evGW0 from r2SCAN gives LiGe2N3 (Cmc21, No. 36) a minimum direct band gap (evGW0) of 5.02 eV. Experimentally, it has a band gap of 4.16 eV.